Calculated properties

Formula  Space group  Case  Method  Remark  Result  measured
Ag4InF8  R-3m  -  r2SCAN meta-GGA  elastically unstable  density 5.19 g/cm³  -
Ga2AsSb(110) covered by HfSi  -  -  r2SCAN meta-GGA  -  interface energy 1.14 J/m²  -
strontium tin oxide  C2/m  -  HSE06 hybrid DFT  -  formation energy -2.2 eV/atom  -
Ga3BP3Sb  Amm2  -  MGGAC  -  calculated band gap 1.5 eV  -
zinc(II) bromide  I41/acd  O at the Br position (O_Br), Wyckoff position 16d at (0, 0.25, 0.0)  r²SCAN+rVV10 with HSE06 band edges  -  unpaired electrons (charge 0) 1; unpaired electrons (charge -1) 0.00  -
chromium thiobromide  Pmmn  -  r²SCAN+rVV10  -  Curie temperature 172 K; mean field temperature 330 K; Curie Weiss temperature 330 K; magnon bandwidth 81 meV  highest magnon energy 45 meV (roughly, by inelastic neutron scattering, on single crystals); CrSBr (Pmmn): Curie temperature 145.8 K (exfoliated monolayer, second harmonic generation)
Zn2TaN3  Cmc21  Zn-on-N antisite defect (Zn_N), Wyckoff site 4a, x = 0, y = 0.35, z = 0.86  r²SCAN with HSE06 band edges  further charges may be stable  unpaired electrons (charge +3) 0.00; unpaired electrons (charge +2) 1; unpaired electrons (charge +1) 0.00; unpaired electrons (charge 0) 1; unpaired electrons (charge -1) 0.00; unpaired electrons (charge -2) 1  -
Y2Cu2O2TeSe  P4mm  -  r²SCAN+SOC  -  undoped Seebeck coefficient (900 K) -160 μV/K  -
Rb2Zn3S4  Ibam  electrons  r²SCAN+SOC  -  Seebeck coefficient at 300 K (doping 1e+18 per cm³) -327 μV/K; Seebeck coefficient at 300 K (doping 1e+19 per cm³) -147 μV/K; Seebeck coefficient at 300 K (doping 1e+20 per cm³) -39 μV/K  -
Cs2K4Zn2O5  C2/m  -  r2SCAN meta-GGA  -  formation energy -1.4 eV/atom  -
Co4N  Pm-3m  -  DFT (PBEsol)  -  phonon-limited resistivity at 300 K 45 μΩ cm  -
I41/a AgTcO4(101) covered by Pnna SnWO4(110)  -  -  r²SCAN+rVV10  -  work of separation 0.58 J/m²; shortest distance across 2.21 Å; interface dipole -0.38 eV  -
Co5Pd4  I4/mmm  -  PET-OMat-S (machine-learned potential)  -  bulk modulus 154 GPa  -
Zr4Co4Ge7  I4/mmm  -  r2SCAN meta-GGA  -  formation energy -0.6 eV/atom  -
MgAuIn  P-62m  -  r2SCAN meta-GGA  -  mean Bader basin volume (Mg) 6.5 Å³; mean Bader basin volume (Au) 31.4 Å³; mean Bader basin volume (In) 23.4 Å³  -
D019 Ti3In  -  -  r2SCAN meta-GGA  -  bulk modulus 116 GPa  -
Sr2Pd3InSb4  P-4m2  -  r²SCAN+rVV10  -  mean interband ε2 from 800 to 2500 nm 18  -
I41/amd LuVO4(100) covered by P21/m MoTe2(001)  -  -  r²SCAN+rVV10  this method failed a lab check: work of separation  work of separation 0.404 J/m²  -
β-sodium aluminum dioxide  -  conduction electrons  HSE06+SOC  -  Seebeck coefficient at 300 K (doping 1e+18 per cm³) -386 μV/K; Seebeck coefficient at 300 K (doping 1e+19 per cm³) -197 μV/K; Seebeck coefficient at 300 K (doping 1e+20 per cm³) -60 μV/K  -
Al2B  P-3m1  -  DFT (PBEsol)  -  lowest optical phonon at the zone centre (negative if imaginary) 106.0 cm⁻¹  -
Sc2CuGa  Fm-3m  -  r2SCAN meta-GGA  -  electrons per atom (filled shells, Sc 3d) 1.9; band centre from the Fermi level (filled shells, Sc 3d) -1.94 eV; electrons per atom (filled shells, Cu 3d) 9.7; band centre from the Fermi level (filled shells, Cu 3d) -3.23 eV; electrons per atom (filled shells, Ga 4s) 1.3; band centre from the Fermi level (filled shells, Ga 4s) -6.67 eV  -
MgPd3Au2  Cmmm  -  r2SCAN meta-GGA  -  resistivity times mean free path along worst axis 17.3 ×10⁻¹⁶ Ω m²  -
Mo alloyed with Cr (T = 550 K)  -  -  r2SCAN meta-GGA  -  free energy of segregation to grain boundaries -0.551 eV; segregation energy at the deepest site -0.635 eV; volume added per dissolved atom -3.673 Å³  -
Pt2TiAl  I4/mmm  -  r2SCAN meta-GGA  -  interband ε2 (3 eV) 18; interband ε2 (5 eV) 11  -
Lu3Pt4  R-3  -  r2SCAN meta-GGA  -  bulk modulus 135 GPa  -
Cs2HgF4  I4/mmm  -  r2SCAN meta-GGA  -  volume 22 Å³/atom  -
Ti5TaFe6  Cmmm  -  r2SCAN meta-GGA  -  resistivity times mean free path along worst axis 14.1 ×10⁻¹⁶ Ω m²; spin polarisation of current 38 %  -
Sr2Ag2Ge  C2/c  -  r2SCAN meta-GGA  metallic, and in good metals electrons carry most of the heat  bulk over shear modulus 2.50; longitudinal sound speed 3.45 km/s; transverse sound speed 1.76 km/s; mean sound speed 1.98 km/s; Debye temperature 199 K; minimum lattice thermal conductivity 0.45 W/(m K)  -
V3Nb5  P4/mmm  on the lattice of V3Mo5  DFT (PBEsol)  doubtful: two programs disagree under PBEsol  reflectance at 589 nm 62.78 %; refractive index at 589 nm 2.986; extinction coefficient at 589 nm 4.025  -
YSc4Ir5  P4/mmm  (001) biaxial strain, ε_∥ = +2.4%, ε_⊥ = 0  r2SCAN meta-GGA  doubtful: the k-mesh, or the interpolation on it, may be too coarse  energy relative to the unstrained cell 22.51 meV/atom; mean in-plane stress, positive in tension 8.349 GPa  -
LaY2Pt  Pnma  -  r2SCAN meta-GGA  -  plasma frequency 1.56 eV; rms Fermi velocity 1.95 ×10⁵ m/s; resistivity times mean free path 42.4 ×10⁻¹⁶ Ω m²; lowest plasma frequency 1.37 eV; highest plasma frequency 1.81 eV; resistivity times mean free path along best axis 33.3 ×10⁻¹⁶ Ω m²  -
HgNpSnBr6  P312  -  r²SCAN+rVV10  -  electrons per atom (filled shells, Hg 5d) 10; band centre from the valence band top (filled shells, Hg 5d) -4.63 eV; electrons per atom (filled shells, Np 6d) 2.2; electrons per atom (filled shells, Np 5f) 3.9; band centre from the valence band top (filled shells, Np 5f) -1.79 eV; electrons per atom (filled shells, Sn 5s) 2.0  -